Laboratory data

According to lab measurements, Li3As (Fm-3m, Z = 4, powder X-ray diffraction) has a cell volume V of 239.9 Å³.

According to lab measurements, Mo8Ga41 (rhombohedral Mo8Ga41 type, R-3, hexagonal axes, Z = 3, single crystal, 300 K, hexagonal setting, powder XRD refinement) has a cell volume V of 2565 Å³.

According to lab measurements, NaC4O3N2H4Br (C2/c, 120 atoms per cell, 298 K, diffraction) has a cell volume V of 1425 Å³.

According to lab measurements, C9H6CoN6O2 (C2/m, 96 atoms per cell, 200 K, diffraction) has a cell volume V of 1043 Å³.

In the laboratory, YAsO4 (chernovite, I41/amd, 24 atoms per cell, single crystal) shows a cell volume V of 310.8 Å³.

According to lab measurements, ZnTe (zinc blende (ZnTe-I), F-43m, 8 atoms per cell, synchrotron powder XRD) has a cell volume V of 227.6 Å³.

In the laboratory, ICN (hexagonal, R3m, hexagonal axes, 9 atoms per cell) shows a cell volume V of 246.1 Å³.

According to lab measurements, MgTi2O5 (alloy, Cmcm, 32 atoms per cell, powder X-ray diffraction) has a cell volume V of 364.8 Å³.